{"formula": "LiCrS2", "sg": "P-3m1, no. 164", "xc": "PBEsol", "remark": "not the ground state", "volume per atom [A^3/atom]": 15.2, "lab value": "volume 15.57 Å³/atom (diffraction)"}
{"formula": "Hf3Mn2Ni", "sg": "P4/mmm", "xc": "r2SCAN", "avg. Bader charge (Hf) [e]": 1.20, "avg. Bader charge (Mn) [e]": -1.16, "avg. Bader charge (Ni) [e]": -1.28}
{"formula": "Mg8Pd2Ag", "sg": "C2/m, no. 12", "xc": "r2SCAN", "wavelength of the dip in reflectivity [nm]": 710, "dip reflectivity R_dip [%]": 65}
{"formula": "CsBa2PuO5", "sg": "Immm", "xc": "r²SCAN+U", "E_f [eV atom⁻¹]": -2.88}
{"formula": "MnPd5S", "sg": "P4/mmm, no. 123", "xc": "r2SCAN", "plasma frequency [eV]": 3.07, "root-mean-square Fermi velocity [×10⁵ m/s]": 3.72, "interconnect figure of merit ρλ [×10⁻¹⁶ Ω m²]": 22.9, "ωp,min [eV]": 2.83, "ωp,max [eV]": 3.49, "ρλ product along the best axis [×10⁻¹⁶ Ω m²]": 22.7}
{"formula": "lanthanum zirconium oxide", "sg": "Cmc2_1, no. 36", "case": "hole carriers", "xc": "HSE06 with spin–orbit coupling", "remark": "The holes are so heavy that they may hop rather than move in bands, which the calculation assumes", "largest ratio of power factor to scattering time at 300 K [×10¹⁰ W/(m K² s)]": 10, "largest ratio of power factor to scattering time at 600 K [×10¹⁰ W/(m K² s)]": 14, "largest ratio of power factor to scattering time at 900 K [×10¹⁰ W/(m K² s)]": 15}
{"formula": "Li4TiSe4", "sg": "I-42m, no. 121", "xc": "r2SCAN", "convex hull distance ΔE_hull [meV per atom]": 20, "cohesion energy [eV atom⁻¹]": 3.71, "density [g/cm3]": 3.07}
{"formula": "C12H12Br2CdN4O6", "sg": "Fdd2, no. 43", "xc": "r²SCAN+rVV10 shifted to the HSE06 gap", "direct absorption onset at α = 1 μm⁻¹ [eV]": 3.23, "calculated absorption onset relative to the band gap [eV]": 0.36, "direct absorption onset at α = 10 μm⁻¹ [eV]": 3.27, "coefficient of direct absorption for 589 nm light [per μm]": 0.00, "ideal solar cell efficiency for a 0.5 μm thick absorber with direct absorption only [%]": 3.5}
{"formula": "PZT 75/25", "sg": "I4mm, no. 107", "xc": "r2SCAN", "E_f [eV atom⁻¹]": -2.65}
{"formula": "Mn3OF5", "sg": "C2/m", "xc": "HSE06", "maximum absolute local magnetic moment on Mn (atomic-sphere integration) [μ_B]": 4.26}
{"formula": "spinel manganese thiochromite", "xc": "vdW-DF2", "calculated direct band gap [eV]": 0.64}
{"formula": "copper(II) chloroaluminate", "sg": "P2_1/c, no. 14", "xc": "r²SCAN+U+rVV10", "on-site magnetic moment m_Cu [μ_B]": 0.59}
{"formula": "Cd2Zn3Se3Te2", "sg": "R3m, no. 160", "case": "at 2 GPa", "xc": "r²SCANh", "calculated smallest direct gap [eV]": 0.958}
{"formula": "CdSnGeAsP", "sg": "P1, no. 1", "xc": "r2SCAN", "N(EF) including spin-orbit coupling [per eV per atom]": 0.04}
{"formula": "WFeCoSi", "sg": "F-43m, no. 216", "xc": "BEEF-vdW", "magnetic moment [Bohr magnetons per atom]": 0.66}
{"formula": "Si2BP (112)", "sg": "I-42d, no. 122", "case": "outermost layer BP, subsurface Si, from the bulk band edges", "xc": "HSE06", "surface IP [eV]": 5.50}